DFT results

InTe (R3m) by r2SCAN+rVV10 => volume per atom 36 Å³/atom; vs expt.: InTe (Fm-3m): volume 29.22 Å³/atom (diffraction)
Al2SnS4 (I4), gap: HSE06, wavelength: 532, pitch: 239, height: 266 by r2SCAN with the gap of HSE06, with independent particles => film n at 532 nm 2.72, imaginary refractive index k of the film at 532 nm 0.00
Li3LaPu2S6 (C2/m) by r2SCAN meta-GGA => distance between the nearest lithium and sulfur atoms 2.67 Å, distance between the nearest plutonium and sulfur atoms 2.80 Å, distance between the nearest lanthanum and sulfur atoms 2.87 Å
Au7Ga3 (P63mc) by r2SCAN meta-GGA => V_zz at the Ga nucleus 1.10 ×10²¹ V/m², EFG asymmetry parameter η at the Ga site 0.07, abs(C_Q) for Ga 4.56 MHz, Ga NQR frequency ν_NQR (highest line) 2.28 MHz
Y2Co5B4 (Fmmm) by r2SCAN meta-GGA => V_zz at the Y nucleus 10.0 ×10²¹ V/m², EFG asymmetry parameter η at the Y site 0.87, V_zz at the B nucleus 0.65 ×10²¹ V/m², EFG asymmetry parameter η at the B site 0.42, abs(C_Q) for B 0.634 MHz, B NQR frequency ν_NQR (highest line) 0.326 MHz
CaScHfIr2 (I-4m2) by r2SCAN meta-GGA => absorption cross section per unit volume of a small sphere in water from 400 to 700 nm 15 μm²/μm³, absorption cross section per unit volume of a small sphere in water from 700 to 1350 nm 7.1 μm²/μm³
ZnAl3As3Se (Pmn21), (120)-oriented surface by r2SCAN meta-GGA => surface energy 0.5 J m⁻²
hexagonal MoP(10-10) on top of orthorhombic Fe3Al2Si4(021) by r2SCAN+rVV10 => interfacial work of separation 2.90 J m⁻², d_min (film–substrate) 2.15 Å, contact potential difference (CPD) 0.870 eV
TiV2MoO10 (P21) by r2SCANh => volume per atom 15 Å³/atom
BaZnP2O7 (P-1), Ba vacancy by r2SCAN with HSE06 band edges (remark: further charges may be stable) => number of unpaired electrons (q = +1) 1, number of unpaired electrons (q = 0) 0.00, number of unpaired electrons (q = -1) 1, number of unpaired electrons (q = -2) 0.00
InGa3O6 (R-3) by DFT (PBEsol) => volume per atom 11 Å³/atom
MnFe3BTe2Cl2 (P3m1) by r2SCAN meta-GGA => heat of formation -0.5 eV atom⁻¹
Mg6PtZn (I4/mmm) by r2SCAN meta-GGA => heat of formation -0.3 eV atom⁻¹
Sc2Rh3Si (R-3m) by r2SCAN meta-GGA => plasma energy ħω_p 4.32 eV, Fermi velocity v_F (rms) 4.21 ×10⁵ m/s, figure of merit ρ_0λ 12.2 ×10⁻¹⁶ Ω m², lowest plasma frequency ω_p 3.18 eV, largest principal value of ω_p 5.99 eV, resistivity scaling figure of merit ρλ for the best axis 6.89 ×10⁻¹⁶ Ω m²
Heusler TiMnCo2, (331)-oriented surface by r2SCAN meta-GGA => surface energy 2.7 J m⁻²
In4GeS3 (I4/mmm), (101)-oriented surface, InS termination above InGe and, on the other side, InS termination above InS and InGe by r2SCAN meta-GGA => γ_avg 0.45 J m⁻², directionally averaged mean tensile surface stress f 0.6 N/m
ordered Hf0.5Zr0.5N (P-6m2), starting from the P3m1 structure by vdW-DF2 (remark: doubtful: it includes the strain energy of another functional's geometry) => heat of formation -1.8 eV atom⁻¹
beta-krypton(II) fluoride by r2SCAN meta-GGA => ρ 3.32 g cm⁻³, energy relative to competing phases 10 meV atom⁻¹, crystal binding energy relative to isolated atoms 0.65 eV atom⁻¹; vs expt.: KrF2 (solid): density 3.24 g/cm³
ordered Hf0.5Zr0.5O2 (Pc), Ta-vacancy pair (Ta(Hf)–Va(O)), ordered alloy structure by HSE06 hybrid DFT (remark: some electrons of Ta_Hf–v_O(-5) may be the host's own; Ta_Hf–v_O(-5) may not be converged; some electrons of Ta_Hf(-3) may be the host's own) => complex binding energy for (Ta(Hf)–Va(O))′′′′′ from Ta(Hf)′′′ + Va(O)′′ (energy released on pairing) 0.59 eV
CdHg5Se2Te4 (Cm), neutral Te-on-Se antisite defect (Te(Se)) (next to 4 Hg), relative to the pure elements, supercell of 36 atoms by HSE06 hybrid DFT (remark: doubtful: it includes the strain energy of another functional's geometry) => formation energy E_f 0.1 eV
TlAcTeO6 (P-31c) by r2SCAN meta-GGA => average Bader charge of Tl 1.66 e, average Bader charge of Ac 2.43 e, average Bader charge of Te 3.42 e, average Bader charge of O -1.25 e
zinc(II) sulfide (Pm-3m) by PET-OMAD-S (machine-learned potential) => volume per atom 15 Å³/atom; vs expt.: ZnS (4-layer polytype, P63mc): volume 19.81 Å³/atom (diffraction)
Rb3CeAc2Se6 (C2/m) by r2SCAN+rVV10 => theoretical VBM–CBM gap 1.1 eV
Sr2YAg5S6 (C2/m), Sr-on-Ag antisite defect (Sr(Ag)), Wyckoff site 2a, (x, y, z) = (0, 0, 0), atomic chemical potentials minimizing the defect formation energy by r2SCAN with HSE06 band edges (remark: further charges may be stable) => formation energy (E_F = E_g/2) 1.29 eV
GaO (Imm2) by r2SCAN meta-GGA (remark: without LO-TO splitting) => highest optical phonon frequency at Γ 645 cm-1
TaFe2Pd (P4/mmm) by r2SCAN meta-GGA => absorption cross section per unit volume of a small sphere in water from 400 to 700 nm 8.0 μm²/μm³, absorption cross section per unit volume of a small sphere in water from 700 to 1350 nm 3.7 μm²/μm³
Cu6WO6F6 (R-3) by r2SCAN meta-GGA => ρ 6.10 g cm⁻³, energy relative to competing phases 89 meV atom⁻¹, crystal binding energy relative to isolated atoms 4.35 eV atom⁻¹
Sc2VCo3 (P63/mmc) by r2SCAN meta-GGA => θ_CW 2.0 K
Zn3CoS4 (I-42m), temperature: 300 by Boltzmann equation in r2SCAN (remark: without scattering by spins) => average lattice thermal conductivity at 300 K (r2SCAN) 36.5 W/mK, lowest directional κ_L at 300 K (r2SCAN, phonon BTE) 36.11 W/mK, κ_L anisotropy (max/min) at 300 K from the r²SCAN phonon BTE 1.02
half-Heusler niobium iron antimonide by DFT (PBEsol) => orientation-averaged shear modulus G 87.4 GPa, Young's modulus of a randomly oriented polycrystal 226 GPa, isotropic Poisson ratio ν 0.294, C11 341 GPa, C12 104 GPa, C13 104 GPa
SrCl6F2 (P-1) by r2SCAN+rVV10 shifted to the HSE06 gap => real part of the refractive index at 589 nm with the electric field 42° off the a axis 1.54, n(589 nm) at 26° from c 2.03, index of refraction at 589 nm along a principal axis tilted 3° from b 2.16
ordered La2AsTe0.5Se0.5 (P2/m) by r2SCAN+rVV10 => lanthanum 5d occupation number per atom 2.0, lanthanum 4f occupation number per atom 0.2, La 4f-band center vs. E_F (occupied states) -2.27 eV, arsenic 4s occupation number per atom 1.5, As 4s-band center vs. E_F (occupied states) -10.57 eV, arsenic 4p occupation number per atom 3.8